First-principles data

orthorhombic Mg$_4$STe$_3$ (No. 31), F at the Te position, Wyckoff site 2a, (x, y, z) = (0, 0.16, 0.61), atomic chemical potentials minimizing the defect formation energy; r²SCAN+rVV10 with HSE06 band edges; E$_{form}$ at the VBM (q = +1): -0.23 eV; E$_{form}$ at the VBM (q = 0): 2.18 eV; E$_{form}$ at the VBM (q = -1): 4.66 eV; E$_{form}$ at the VBM (q = -2): 8.58 eV
tetragonal Ca$_2$CsKP$_2$ (No. 99); LDA+SOC (remark: without LO-TO splitting); maximum zone-center phonon frequency (no LO-TO splitting): 258 cm⁻¹
Li5PSe (P4/mmm); PBEsol; lowest q = 0 optical phonon frequency ν$_{opt}$ (minus sign if imaginary): 125.4 cm⁻¹; orientationally averaged electronic relative permittivity ε$_r$,∞: 6.149; n$_∞$ (orientational average): 2.480; optical anisotropy Δn (n$_e$ − n$_o$): 0.006
tetragonal Pd$_6$PtZn (No. 123); r²SCAN; magnetic moment at the Pt site: 0.25 μB
rhombohedral LaCrO3; PBEsol; V/N: 11.4 A^3/atom; vs measured: volume 11.79 Å³/atom (diffraction)
La5Rh3 (P-1); r²SCAN; bare plasma frequency ω$_{pl}$: 1.90 eV; root-mean-square Fermi velocity: 2.36 ×10⁵ m/s; ρ$_{0λ}$ product: 34.6 ×10⁻¹⁶ Ω m²; lowest Drude plasma frequency: 1.71 eV; ħω_p (max): 2.01 eV; ρλ product along the best axis: 30.6 ×10⁻¹⁶ Ω m²
MgHfIrGa (F-43m); revTPSS; average DOS within approximately ±0.2 eV of the Fermi level: 0.410 states/eV per atom; average v$_F$: 4.535 10⁵ m/s
hexagonal Ag$_6$La$_2$Pd$_3$ (No. 189); r²SCAN; distance between the nearest palladium and silver atoms: 2.66 Å; distance between the nearest lanthanum and palladium atoms: 3.19 Å
RbMgBiBr6 (P312); HSE06; lowest q = 0 optical phonon frequency ν$_{opt}$ (minus sign if imaginary): 27.96 cm⁻¹
CaMgAg (P-62m); r²SCAN; interband part of Im ε(ω) at a photon energy of 0.5 eV: 88; interband part of Im ε(ω) at a photon energy of 0.75 eV: 39; interband part of Im ε(ω) at a photon energy of 1 eV: 30; interband part of Im ε(ω) at a photon energy of 1.25 eV: 21; interband part of Im ε(ω) at a photon energy of 1.5 eV: 11; interband part of Im ε(ω) at a photon energy of 2 eV: 5.2
monoclinic AuBa$_4$Ga (No. 15); r²SCAN; PDOS(E$_F$) of barium 5d orbitals per eV per atom of Ba: 0.74; PDOS(E$_F$) of gold 5d orbitals per eV per atom of Au: 0.027; PDOS(E$_F$) of gallium 4s orbitals per eV per atom of Ga: 0.020; PDOS(E$_F$) of gallium 4p orbitals per eV per atom of Ga: 0.98
orthorhombic Br$_{11}$CsNb$_4$ (No. 51), H interstitial defect, optimal growth conditions for forming the defect; r²SCAN+rVV10 with HSE06 band edges; ΔH$_f$ (E$_F$ = E$_{VBM}$ + E$_g$/2): 1.18 eV